Li4Cl2IBr (I-4, tetragonal) was studied in r2SCAN meta-GGA, where its electron effective mass m* equals 0.48 m0.

non-crystalline tin indium oxide (In/(Sn+In) = 0.49) was studied in r2SCAN+rVV10 (remark: a learned potential made the glass), where its dens. equals 6.697 g cm⁻³, its Young's modulus equals 114.508 GPa, its average cation CN equals 5.745, its average bond length d_avg equals 2.106 Å and its formation energy E_f equals -1.775 eV/atom.

AlB2-type scandium diboride (P6/mmm, hexagonal) was studied in r2SCAN+rVV10, where its G_iso equals 206 GPa, its Young's modulus of a randomly oriented polycrystal equals 460 GPa, its isotropic Poisson's ratio equals 0.114, its elastic stiffness c11 equals 518 GPa, its elastic stiffness c12 equals 46.8 GPa and its elastic stiffness c13 equals 66.0 GPa. In the lab, it shows a Young's modulus of 480 GPa (experiment quoted from Levchenko et al.).

Within r2SCAN with HSE06 band edges, the CaMn–a-ZrO2 interface (remark: a learned potential made the glass; doubtful) is found to have a Schottky barrier height for holes of 4.389 eV.

Nb2AuCuS4 (P-3m1, trigonal) was studied in HSE06 hybrid DFT, where its calculated lowest direct bandgap equals 1.26 eV, its calculated E_g^SOC equals 0.30 eV and its calculated minimum vertical band gap in the presence of SOC equals 1.27 eV.

Within HSE06 hybrid DFT, WNb9O25 (C2, monoclinic) is found to have a maximum hole effective mass over all directions of 28 m0, a m_h* (DOS) of 5.1 m0 and a N_v at room temperature of 2.9e+20 per cm³.

Within DSH, BiSc2AsO6 (R3m, rhombohedral) is found to have a calculated minimum direct band gap of 6.043 eV.

Within HSE12s, a neutral Pd interstitial in SrPd2Bi2 (P-1) (30-atom cell) is found to have a density of states within about 0.4 eV of the Fermi energy of 0.380 states/eV per atom.

Within r2SCAN meta-GGA, AlAu5Pd6 (Immm, orthorhombic) is found to have a plasma frequency ω_p of 5.58 eV, an rms electron group velocity at E_F of 8.51 ×10⁵ m/s, a λ × ρ_0 of 13.9 ×10⁻¹⁶ Ω m², a lowest plasma frequency ω_p of 5.51 eV, a maximum Drude plasma frequency of 5.65 eV and a ρλ along the most favorable axis of 13.4 ×10⁻¹⁶ Ω m².

HfCu2Te3 (P21/m, monoclinic) was studied in PET-OMat-S (machine-learned potential), where its bulk modulus equals 33 GPa.

a-Si0.57C0.08H0.35 (2.213 g/cm3) was studied in r2SCAN+rVV10 (remark: a learned potential made the glass; the alloy has partly unmixed), where its isochoric specific heat capacity from harmonic phonons at 500 K equals 1.06 J g⁻¹ K⁻¹ and its isochoric specific heat capacity from harmonic phonons at 600 K equals 1.12 J g⁻¹ K⁻¹.

AlGeSe (R-3m, rhombohedral) was studied in r2SCAN+rVV10, where its ΔE_f equals -0.5 eV/atom.

Pt2Re (Cmcm, orthorhombic) was studied in HISS, where its density of states within about 0.2 eV of the Fermi energy equals 0.423 states/eV per atom.

Within PET-OMat-S (machine-learned potential), SnCdPb4S6 (P2/m, monoclinic) is found to have a frequency of the lowest Γ-point optical mode (negative values denote imaginary frequencies) of 29.04 1/cm.

TaNiGa (F-43m) was studied in r2SCAN meta-GGA (remark: signs depend on the cell's orientation), where its d14 equals 2.1 pC/N.

Within r2SCAN meta-GGA, ZnPdRhY (F-43m, cubic) is found to have a ΔE_f of -0.7 eV/atom.

Within r2SCAN+U, CrCu3F8 (C2, monoclinic) (remark: has imaginary modes; may be too low, without LO-TO splitting) is found to have a highest lattice vibrational frequency of 576 1/cm.

Ni2MnSc (P4/mmm, tetragonal) was studied in optPBE-vdW, where its mean atomic volume equals 14 A^3/atom.

C8H4O4Sn (C2, monoclinic) was studied in r2SCAN+rVV10, where its second-order elastic constant C11 equals 61.8 GPa, its second-order elastic constant C12 equals 10.5 GPa, its second-order elastic constant C13 equals 12.0 GPa, its second-order elastic constant C22 equals 20.5 GPa, its second-order elastic constant C23 equals 12.5 GPa and its second-order elastic constant C33 equals 18.6 GPa.

Within r2SCAN meta-GGA, Ir3Fe (I4/mmm, tetragonal) is found to have an iron 3d density of states at the Fermi energy per eV per iron atom of 0.47 and an iridium 5d density of states at the Fermi energy per eV per iridium atom of 0.60.

SnMgLa (P63/mmc, hexagonal) was studied in r2SCAN meta-GGA, where its C_abs/V of a small sphere in water (400–700 nm) equals 14 μm²/μm³ and its C_abs/V of a small sphere in water (700–1350 nm) equals 4.0 μm²/μm³.

MoAg2TlCl8 (P-1, triclinic) was studied in r2SCAN+U+rVV10 shifted to the HSE06 gap, where its refractive index extrapolated to infinite wavelength equals 2.04, its clamped-ion dielectric permittivity ε(∞) equals 4.14, its real part of the complex refractive index at 589 nm equals 2.16, its long-wavelength Δn equals 0.129, its optical anisotropy Δn (589 nm) equals 0.151 and its lowest photon energy with direct absorption coefficient α_dir ≥ 1 μm⁻¹ equals 1.90 eV.

HfYbRbF7 (Cmcm, orthorhombic) was studied in r2SCAN meta-GGA, where its Hf 5d orbital occupancy per atom equals 1.4, its E_F-referenced center of mass of the occupied Hf 5d partial DOS equals -10.04 eV, its F 2p orbital occupancy per atom equals 5.6 and its E_F-referenced center of mass of the occupied F 2p partial DOS equals -8.97 eV.

Pm on Zn's site in ZnGa2SiAs4 (I-42m) was studied in r2SCAN with HSE06 band edges (remark: 4f levels left out), where its (0/+) donor level above the valence band equals 1.62 eV and its (0/+) donor level below the conduction band equals 0.06 eV.